[EAM (force field)] L12 trititanium aluminide: atomic volume = 17.1 A^3/atom [lab value: Ti3Al (P63/mmc): volume = 16.72 Å³/atom (300 K, diffraction)]
[r2SCAN+rVV10] Lu₂SrO₂F₄ (space group P3̄m1): atomic volume = 13.3 A^3/atom
[PET-OMAD-S (machine-learned potential)] α-gallia: atomic volume = 9.7 A^3/atom [lab value: Ga2O3 (C2/m): volume = 10.44 Å³/atom (273 K, diffraction)]
[PBE] carborundum (SiC) (space group P4₂/mnm): atomic volume = 10.9 A^3/atom [lab value: SiC (R3m): volume = 10.33 Å³/atom (diffraction)]
[PBEsol] cesium rubidium sulfide CsRbS (space group P4/nmm): atomic volume = 37.0 A^3/atom
[r2SCAN] vanadium manganese antimonide V₃Mn₄Sb (space group Im3̄m): atomic volume = 15.0 A^3/atom
[r2SCAN+rVV10] Ba-Sr-Pd compound BaSrPd (space group R3), spin-unpolarized: atomic volume = 37.5 A^3/atom
[PET-OMAD-S (machine-learned potential)] magnesium germanium nitride (MgGeN₂) (space group R3m): atomic volume = 12.0 A^3/atom
[LDA] WC-type molybdenum monophosphide: atomic volume = 13.9 A^3/atom [lab value: volume = 14.35 Å³/atom (diffraction)]
[PET-OMAD-S (machine-learned potential)] cadmium zinc sulfide Cd₂ZnS₃ (space group P3m1): atomic volume = 22.8 A^3/atom
[HSE06] lanthanum platinum oxide La₂PtO₂ (space group I4/mmm): atomic volume = 20.2 A^3/atom
[rSCAN] cubic perovskite caesium cadmium fluoride, (001) plane strained biaxially by +2%: atomic volume = 18.3 A^3/atom
[r2SCAN+rVV10] CsNbCl6 (space group R-3): atomic volume = 28.1 A^3/atom
[PBEsol] double perovskite InNaCs₂F₆: atomic volume = 17.4 A^3/atom [lab value: volume = 17.65 Å³/atom (diffraction)]
[r2SCAN+rVV10] Pd2Te2I (space group Cmmm): atomic volume = 25.2 A^3/atom
[PBEsol] alpha-quartz GeO2 (space group P3221): atomic volume = 13.6 A^3/atom [lab value: volume = 13.53 Å³/atom (diffraction)]
[PBE0] HfMo2O8 (space group P4/nnc): atomic volume = 15.1 A^3/atom
[PBEsol] lead cadmium sulfide Pb₂CdS₃ (space group P3̄m1): atomic volume = 23.6 A^3/atom
[r2SCAN] Nb-Re compound Nb₂Re (space group I4/mmm): atomic volume = 16.8 A^3/atom
[r2SCAN] potassium copper fluoride K₂Cu₃F₁₁ (space group Immm): atomic volume = 13.4 A^3/atom
[WC] B1 lead sulphide, (111) plane strained biaxially by +1.5%: atomic volume = 26.5 A^3/atom [lab value: unstrained PbS (Fm-3m): volume = 25.86 Å³/atom (120 K, diffraction)]
[r2SCAN+U] NaMnF4 (space group I41md): atomic volume = 13.1 A^3/atom [lab value: NaMnF4 (P21/c): volume = 12.78 Å³/atom (diffraction)]
[PET-OMAD-S (machine-learned potential)] strontium magnesium antimonide SrMg₂Sb₂ (space group P3̄m1): atomic volume = 29.5 A^3/atom [lab value: volume = 29.96 Å³/atom (diffraction)]
[r2SCAN+rVV10] BiEuO₂Br₂ (space group P4mm): atomic volume = 20.4 A^3/atom